First-principles data

CaZrTaIr2 (#119)
functional: DFT-r2SCAN
bulk modulus B0: 146 GPa

LaCrO3 (Pnma)
functional: r²SCAN+U
bulk modulus B0: 185 GPa
observed: bulk modulus 188 GPa (high-pressure neutron powder diffraction at room temperature)